{"compound": "orthorhombic AlBAsSb", "space_group": "Pmm2", "method": "HSE12", "remark": "doubtful", "calculated minimum vertical band gap [eV]": 0.427}
{"compound": "monoclinic La6CP2S3", "space_group": "C2/m", "method": "r2SCAN+rVV10", "bulk elastic modulus [GPa]": 84}
{"compound": "tetragonal BaLaF5", "space_group": "P4/mmm", "method": "r2SCAN meta-GGA", "effective mass of electrons in the (001) plane [m_e]": 8.2}
{"compound": "rhombohedral AgIn2BiI6", "space_group": "R3", "method": "PET-MAD-S 1.6 (machine-learned potential)", "lowest zone-center optical phonon frequency (negative if imaginary) [cm⁻¹]": 29.42}
{"compound": "monoclinic Al4GeO8", "space_group": "C2/m", "system": "vacant O site (Va_O), Wyckoff position 4i (0.36, 0, 0.54)", "method": "r2SCAN with HSE06 band edges", "remark": "further charges may be stable", "zero-phonon transition energy for hole capture by the q = 0 defect [eV]": 3.71, "relaxation energy for hole capture in charge state 0 [eV]": 1.90, "average phonon energy for hole capture in charge state 0 [meV]": 62, "ΔEb (classical, nonradiative hole capture, q = 0) [eV]": 0.43, "emission peak energy for radiative hole capture in charge state 0 [eV]": 1.81, "300 K emission peak width (FWHM) for capture of a VBM hole by the 0 charge state [eV]": 0.88}
{"compound": "CaPt3Ga2", "space_group": "P6/mmm", "system": "(10-10) surface, ending in half a plane of Ga over CaPt", "method": "r2SCAN meta-GGA", "workfunction [eV]": 4.04}
{"compound": "BaMgCu2", "space_group": "R3m", "method": "SevenNet-l3i5 (machine-learned potential)", "lowest zone-center optical phonon frequency (negative if imaginary) [cm⁻¹]": 59.21}
{"compound": "MoO2F2", "space_group": "Cmcm", "method": "r2SCAN+rVV10", "Vzz at the Mo nucleus [×10²¹ V/m²]": 7.09, "asymmetry parameter η of the Mo EFG tensor": 0.67, "unsigned quadrupole coupling constant (QCC) of Mo [MHz]": 3.77, "position of the highest-frequency peak in the molybdenum NQR spectrum [MHz]": 1.06, "Vzz at the O nucleus [×10²¹ V/m²]": -2.29, "asymmetry parameter η of the O EFG tensor": 0.18}
{"compound": "cubic Rb2NaTmCl6", "space_group": "Fm-3m", "method": "HSE06 hybrid DFT", "remark": "4f levels left out", "calculated E_gap [eV]": 6.56}
{"compound": "orthorhombic ordered ZnTe0.8S0.2", "space_group": "Imm2", "method": "r2SCAN+rVV10", "bulk elastic modulus [GPa]": 56}
{"compound": "tetragonal ordered PbS0.25Se0.5Te0.25", "space_group": "P4/mmm", "system": "+0.5% isotropic strain within the (001) plane", "method": "HSE06 hybrid DFT", "calculated E_gap [eV]": 0.60}
{"compound": "Ca16BiAl23O52", "space_group": "I-4", "method": "r2SCAN meta-GGA", "formation energy [eV per atom]": -3.21}
{"compound": "tetragonal VCoNi2", "space_group": "P4/mmm", "method": "r2SCAN + SOC", "orbital moment of V for c-axis magnetisation [Bohr magnetons]": -0.014, "m_orb(V) for M ∥ a [Bohr magnetons]": -0.008, "m_orb(Co) for M ∥ a [Bohr magnetons]": 0.038}
{"compound": "rhombohedral NaCaMgInBr6", "space_group": "R3", "method": "GGA-PBEsol", "V/N [Å³ per atom]": 30.1}
{"compound": "rhombohedral ErHCl", "space_group": "R-3m", "method": "r2SCAN + SOC", "remark": "The undoped crystal's own electrons and holes change the coefficient by 10 μV/K or more up to 10²⁰ per cm³ at 300 K, up to 10²⁰ at 600 K and up to 10²¹ at 900 K, and the second set's often at heavier doping and lower temperature too. Those values, of which some even have their sign reversed, hang on the overlap, and on giving electrons and holes the same relaxation time. r2SCAN can close a real gap. In the DFT code and without spin-orbit coupling, HSE06 gives these bands no gap", "intrinsic Seebeck coefficient at 300 K with DOS scattering [μV/K]": 46, "intrinsic Seebeck coefficient at 600 K with DOS scattering [μV/K]": 89, "intrinsic Seebeck coefficient at 900 K with DOS scattering [μV/K]": 87}
{"compound": "orthorhombic BaSnS2", "space_group": "Pmn21", "method": "r2SCAN+rVV10", "shortest Sn–S bond length [Å]": 2.66, "shortest Ba–S bond length [Å]": 3.09}
{"compound": "Zr2Ni2Sn", "space_group": "P42/mnm", "method": "r2SCAN meta-GGA", "color coordinate L*": 78, "a* value": 1, "CIE 1976 b* coordinate": 1, "metric chroma C*ab": 1}
{"compound": "tetragonal Sc2HfInC", "space_group": "P4/mmm", "method": "vdW-DF-cx", "lowest zone-center optical phonon frequency (negative if imaginary) [cm⁻¹]": 123.0}
{"compound": "hexagonal LiBe3B4N", "space_group": "P-6m2", "method": "r2SCAN meta-GGA", "bulk elastic modulus [GPa]": 148}
{"compound": "orthorhombic GeS", "space_group": "Cmc21", "experiment": "GeS (Pnma): smallest direct gap 1.59 eV (single crystal, 295 K, photoreflectance)", "method": "vdW-DF3-opt1", "calculated minimum vertical band gap [eV]": 0.828}
{"compound": "Ta3W2", "space_group": "I4/mmm", "system": "(001) surface", "method": "r2SCAN+rVV10", "surface energy γ [J m⁻²]": 3.20}
{"compound": "tetragonal K3MnCl5", "space_group": "I4/mcm", "system": "ferromagnetic order", "method": "GGA-PBEsol", "formation energy [eV per atom]": -1.69}
{"compound": "tetragonal PtSi", "space_group": "I4/mcm", "experiment": "PtSi (Pnma): plasma energy 3.69 eV (film, IR ellipsometry)", "method": "r2SCAN meta-GGA", "ωp [eV]": 3.19, "Fermi velocity vF (rms) [×10⁵ m/s]": 7.04, "λ × ρ0 [×10⁻¹⁶ Ω m²]": 35.5, "minimum plasma energy ħω_p [eV]": 2.67, "maximum plasma energy ħω_p [eV]": 4.05, "ρλ product along the best axis [×10⁻¹⁶ Ω m²]": 23.0}
{"compound": "CsInNpBr6", "space_group": "P312", "method": "r2SCAN+rVV10 shifted to the HSE06 gap", "RI (long-wavelength limit)": 1.91, "ion-clamped dielectric constant": 3.63, "refractive index at 589 nm": 1.28, "optical birefringence (λ → ∞)": 0.145, "birefringence at 589 nm": 0.975, "direct-transition absorption onset at α = 1 × 10⁴ cm⁻¹ [eV]": 1.89}